DFT results

the francium tungsten hydride Fr3WH7 [Fmm2] was studied in DFT-HSE06, where its magnitude of the largest W magnetic moment within atomic spheres equals 0.59 μB.

Within DFT-HSE06, Nb2TeSe3 [P-6m2] is found to have a magnitude of the largest Nb magnetic moment within atomic spheres of 0.62 μB.

Within DFT-HSE06, FrMo2O6 [Fd-3m] is found to have a magnitude of the largest Mo magnetic moment within atomic spheres of 0.28 μB.

Within DFT-HSE06, the bismuth manganese protactinium oxide BiMnPaO6 [P312] is found to have a magnitude of the largest Mn magnetic moment within atomic spheres of 2.64 μB.

Within DFT-HSE06, KLiMn(CO3)(PO4) [P21] is found to have a magnitude of the largest Mn magnetic moment within atomic spheres of 3.30 μB.

the sodium indium tungsten fluoride NaIn2WF8 [C2/m] was studied in DFT-HSE06, where its magnitude of the largest W magnetic moment within atomic spheres equals 0.92 μB.

Within DFT-HSE06, the francium niobium chloride Fr2NbCl6 [Fm-3m] is found to have a magnitude of the largest Nb magnetic moment within atomic spheres of 0.65 μB.

the strontium magnesium iridium oxide Sr3MgIrO6 [R-3c] was studied in DFT-HSE06, where its magnitude of the largest Ir magnetic moment within atomic spheres equals 0.51 μB.

Fr2CuBrCl3 [I4mm] was studied in DFT-HSE06, where its magnitude of the largest Cu magnetic moment within atomic spheres equals 0.69 μB.

Within DFT-HSE06, KTiVBr6 [C2/c] is found to have a magnitude of the largest V magnetic moment within atomic spheres of 2.58 μB and a magnitude of the largest Ti magnetic moment within atomic spheres of 0.89 μB.

Within DFT-HSE06, the cesium cadmium nickel fluoride Cs5CdNi4F15 [P63/mmc] is found to have a magnitude of the largest Ni magnetic moment within atomic spheres of 1.76 μB.

Mn2O(PO4) [C2/c] was studied in DFT-HSE06, where its magnitude of the largest Mn magnetic moment within atomic spheres equals 4.16 μB.

Na2CaMnF6 [R3] was studied in DFT-HSE06, where its magnitude of the largest Mn magnetic moment within atomic spheres equals 4.27 μB.

CsYCoCl6 [C2] was studied in DFT-HSE06, where its magnitude of the largest Co magnetic moment within atomic spheres equals 2.70 μB.

Within DFT-HSE06, Sr2CrWO6 [I4/mmm] is found to have a magnitude of the largest Cr magnetic moment within atomic spheres of 2.36 μB and a magnitude of the largest W magnetic moment within atomic spheres of 0.40 μB. When Sr2CrWO6 (Fm-3m) is measured, the ordered moment is -0.33 μB (powder, for W, XMCD sum rules).

Within DFT-HSE06, IrF5 (iridium(V) fluoride) [C2/c] is found to have a magnitude of the largest Ir magnetic moment within atomic spheres of 0.89 μB and a magnitude of the largest F magnetic moment within atomic spheres of 0.20 μB.

Within DFT-HSE06, BiCoO3 (bismuth cobaltate) [Pnma] is found to have a magnitude of the largest Co magnetic moment within atomic spheres of 3.00 μB. In experiments on BiCoO3 (tetragonal, P4mm), the ordered moment is 2.93 μB (for Co, 300 K).

Within DFT-HSE06, the lanthanum manganese oxide LaMn2O5 [Pbam] is found to have a magnitude of the largest Mn magnetic moment within atomic spheres of 3.28 μB.

Within DFT-HSE06, LaTiSiO5 [C2/c] is found to have a magnitude of the largest Ti magnetic moment within atomic spheres of 0.66 μB.

the yttrium zirconium sulfide Y3ZrS6 [R-3] was studied in DFT-HSE06, where its magnitude of the largest Zr magnetic moment within atomic spheres equals 0.49 μB.

Within DFT-HSE06, the thallium actinium iron oxide TlAcFe2O6 [Imm2] is found to have a magnitude of the largest Fe magnetic moment within atomic spheres of 3.94 μB.

Within DFT-HSE06, FeScO2Br2 [Pmm2] is found to have a magnitude of the largest Fe magnetic moment within atomic spheres of 3.95 μB, a magnitude of the largest Br magnetic moment within atomic spheres of 0.19 μB and a magnitude of the largest O magnetic moment within atomic spheres of 0.18 μB.

Within DFT-HSE06, the strontium yttrium uranium oxide Sr2YUO6 [P21/c] is found to have a magnitude of the largest U magnetic moment within atomic spheres of 0.88 μB.

Within DFT-HSE06, Cs2VI4Br2 [P-1] is found to have a magnitude of the largest V magnetic moment within atomic spheres of 1.10 μB.

the cesium tungsten fluoride Cs2WF6 [P-3m1] was studied in DFT-HSE06, where its magnitude of the largest W magnetic moment within atomic spheres equals 0.95 μB.

Within DFT-HSE06, Sc6SeS3 [P21/m] is found to have a magnitude of the largest Sc magnetic moment within atomic spheres of 0.14 μB.

Within DFT-HSE06, Cu3FeCmTi3O12 [R-3] is found to have a magnitude of the largest Cm magnetic moment within an atomic sphere of 6.64 μB, a magnitude of the largest Fe magnetic moment within atomic spheres of 4.05 μB and a magnitude of the largest Cu magnetic moment within atomic spheres of 0.73 μB.

Tl2CdMnBr6 [R-3] was studied in DFT-HSE06, where its magnitude of the largest Mn magnetic moment within atomic spheres equals 4.53 μB.

Within DFT-HSE06, the sodium copper chromium chloride NaCuCrCl6 [C2] is found to have a magnitude of the largest Cr magnetic moment within atomic spheres of 2.73 μB and a magnitude of the largest Cu magnetic moment within atomic spheres of 0.69 μB.

Within DFT-HSE06, the sodium titanium niobium selenide NaTiNbSe4 [Cm] is found to have a magnitude of the largest Nb magnetic moment within atomic spheres of 0.79 μB and a magnitude of the largest Ti magnetic moment within atomic spheres of 0.57 μB.

Within DFT-HSE06, the potassium lead manganese bromide KPb2MnBr8 [P2/m] is found to have a magnitude of the largest Mn magnetic moment within atomic spheres of 4.33 μB.

Within DFT-HSE06, Co3(SeO3)3·H2O [P-1] is found to have a magnitude of the largest Co magnetic moment within atomic spheres of 2.63 μB.